DFT (r2SCAN) predicts that MnPtSb in F-43m has a dω/dP of the highest-frequency phonon of 3.3 cm-1/GPa, a Grüneisen parameter of the highest-frequency mode of 2.21, a γ_min for phonon modes with ω ≥ 50 cm-1 of 2.1 and a K_0 of 118 GPa. r²SCAN shifted to the HSE06 gap+SOC predicts that lead aluminum chloride (PbAl2Cl8) in C2/c has an optical absorption edge at 1 μm⁻¹ (direct transitions only) of 4.49 eV, a theoretical absorption threshold measured from the band-gap energy of 0.03 eV, an optical absorption edge at 10 μm⁻¹ (direct transitions only) of 4.63 eV, a direct optical absorption coefficient α at λ = 589 nm of 0.00 per μm and a η_max of an ideal 0.5 μm thick solar cell (direct transitions only) of 0.0 %. DFT (r2SCAN) gives the UOSe(103) surface in P4/nmm (Se termination above U) an outward displacement of the outermost Se atoms relative to the slab centre of 0.05 Å. DFT (r2SCAN) predicts that zinc blende MnTe has a shear elastic modulus of 12 GPa and an elastic modulus of 34 GPa. Experimentally, MnTe (F-43m) has a Young's modulus of 34 GPa (film, nanoindentation on the). DFT (r2SCAN) predicts that titanium copper boride (TiCuB) in Cmcm has a spectral position of the reflectivity minimum of 460 nm and a R_min at the reflectivity dip of 48 %. DFT-LDA predicts that ZnCdCaTe2Se in C2 has a m_e* of 0.13 m0. DFT (PBEsol) predicts that GaAg2AsSe4 in I-4 has an energy at which optical absorption first reaches 10 per micrometre of 1.237 eV, a reflectance at 589 nm of 41.44 %, a 589 nm refractive index of 3.490, a k (589 nm) of 1.917, a 193 nm refractive index of 1.720 and a k (193 nm) of 2.017. HISS gives the ordered Mg0.25Cd0.5Zn0.25S(11-20) surface in R3m (4.0 Å film) a theoretical energy gap of 3.72 eV. hybrid DFT (HSE06) gives the (010) surface plane of Mg-La-Co compound MgLa2Co2 in Immm (8.6 Å film) a vacuum work function of 3.10 eV. DFT (r2SCAN) gives the (210) surface plane of Au-Al compound Au2Al in Pnma (Au4Al2 termination above Au2Al) a vacuum work function of 4.80 eV. SCAN predicts that yttrium germanide (YGe) in P6_3/mmc (started as wurtzite) (remark: doubtful: it includes the strain energy of another functional's geometry) has an enthalpy of formation of -0.39 eV per atom. r²SCAN+rVV10 predicts that RbLuS2 (0001) [R-3m] on BaSiF6 (11-20) [R-3m] has an ideal work of separation (W_sep) of 0.21 J m-2, a shortest interatomic distance across the interface of 2.83 Å and an interface dipole (ID) of -0.32 eV. r²SCAN+U gives barium nickel oxide (Ba6Ni5O15) in R32 an enthalpy of formation of -1.98 eV per atom. r²SCAN+rVV10 gives strontium nickel carbide (SrNiC) in P4/nmm a ħω_p (intraband, unscreened) of 3.73 eV, a minimum principal-axis bare plasma energy ħω_p,min of 1.35 eV, a lowest plasmon energy of 8.18 eV, a localised surface plasmon Q factor (−ε_1/ε_2) for 633 nm light of 0.80, a solar absorptivity of the opaque material of 45 % and a T_vis of a 10 nm film of 50 %. N12 gives KSbF6 in R-3 a volume of 15.8 Å³ per atom. DFT (r2SCAN) predicts that HgYOSe in C2 (remark: doubtful) has a transverse sound velocity v_t of the polycrystalline aggregate of 1.746 km s⁻¹ and a Debye temperature from elastic constants of 207.6 K. DFT (r2SCAN) gives the Mössbauer hyperfine parameters of 119Sn in La-Ag-Sn compound La3Ag2Sn4 in C2/m a ⟨δ⟩ relative to CaSnO3 or SnO2 of 1.83 mm/s. r²SCAN+U predicts that TlMn2O4 in C2/c has a number of electrons in occupied 6s states per Tl atom of 0.9, a band center ε_6s − E_F of occupied Tl states of -6.59 eV, a number of electrons in occupied 6p states per Tl atom of 0.8, a band center ε_6p − E_F of occupied Tl states of -4.81 eV, a number of electrons in occupied 3d states per Mn atom of 5.0 and a band center ε_3d − E_F of occupied Mn states of -3.80 eV. r²SCAN+rVV10 predicts that the Ba-Rh-Pd-Bi compound Ba2Rh3PdBi4 in P-4m2 has a reflectance (λ = 450 nm) of 31 %, a reflectance (λ = 550 nm) of 42 %, a reflectance (λ = 633 nm) of 51 % and a reflectance (λ = 650 nm) of 52 %. r²SCAN+D3(BJ)-ATM gives the Ta-Mo compound TaMo5 in Cmmm (at 5 GPa) a theoretical energy gap of 0.00 eV. DFT (r2SCAN) predicts that europium nickel aluminum silicide (EuNiAl4Si2) in P4/mmm has an optical absorption per unit volume of a small spherical particle in water between 400 and 700 nm of 9.9 μm²/μm³ and an optical absorption per unit volume of a small spherical particle in water between 700 and 1350 nm of 4.8 μm²/μm³. r²SCAN+rVV10 gives F-43m GaAs(110) on F-43m ZnSe(110) an ideal work of separation (W_sep) of 1.35 J m-2, a shortest interatomic distance across the interface of 2.40 Å and an interface dipole (ID) of 0.00818 eV. DFT (r2SCAN) gives the omega-Zr(11-20) surface a vacuum work function of 4.19 eV. Measurements on Zr (phase not stated) find a work function of 4.13 eV (Richardson constant, A0 = 330 A/cm2K2, thermionic emission). DFT (PBEsol) gives ordered CdAuAs0.5Sb0.5 in P3m1 a mean density of states in a window of roughly ±0.2 eV centred on E_F of 0.329 states/eV per atom. MACE-MPA-0 (machine-learned potential) predicts that lead aluminum zirconium oxide (PbAl2ZrO6) in P-3m1 has a G_Hill of 49.81 GPa, a VRH Young's modulus of 133.1 GPa, an elastic tensor component C11 of 159.3 GPa, an elastic tensor component C12 of 97.84 GPa, an elastic tensor component C13 of 123.1 GPa and an elastic tensor component C33 of 266.3 GPa. DFT (r2SCAN) gives barium zinc fluoride (BaZn2F6) in C2/m a stiffness matrix element C44 of 22.7 GPa, a stiffness matrix element C55 of 32.0 GPa, a stiffness matrix element C66 of 11.1 GPa, a stiffness matrix element C15 of 11.4 GPa, a stiffness matrix element C25 of 15.2 GPa and a stiffness matrix element C35 of -9.2 GPa. DFT (r2SCAN) predicts that WTa3Sn2MgLiO16 in P1 has a bulk modulus B of 150 GPa. DFT (r2SCAN) predicts that the Rh-Pd-Cu compound RhPd2Cu5 in I4/mmm has an ε_2^inter(3 eV) of 11 and an ε_2^inter(5 eV) of 5.2. HSE06+D3 gives rhombohedral Bi2Se3 in R-3m a T_D of 201 K. Experiment gives Bi2Se3 (R-3m) a Debye temperature of 182 K (0 K). DFT (r2SCAN) predicts that the V-Al-Sn compound V4AlSn in Cmmm has a CIE L* of 78, a CIELAB a* of -1, a CIE 1976 b* coordinate of 0.00 and a C* of 1. hybrid DFT (HSE06) predicts that the Ti_Si–P_Si pair in β-Si3N4 in P6_3/m has an ε(+/0) − E_v of 2.84 eV, an E_c − ε(+/0) of 2.93 eV, an ε(0/2-) − E_v of 4.39 eV and an E_c − ε(0/2-) of 1.39 eV. r²SCAN+SOC gives titanium platinum silicide (TiPtSi) in Pnma (remark: The undoped crystal's own electrons and holes change the coefficient by 10 μV/K or more up to 10²¹ per cm³ at 300 K, up to 10²¹ at 600 K and up to 10²¹ at 900 K, and the second set's often at heavier doping and lower temperature too. Those values hang on the overlap, and on giving electrons and holes the same relaxation time. HSE06 gives these bands no gap) a thermoelectric power of the undoped crystal at room temperature of 32 uV/K, a thermoelectric power of the undoped crystal at 600 K of 14 uV/K and a thermoelectric power of the undoped crystal at 900 K of 3 uV/K.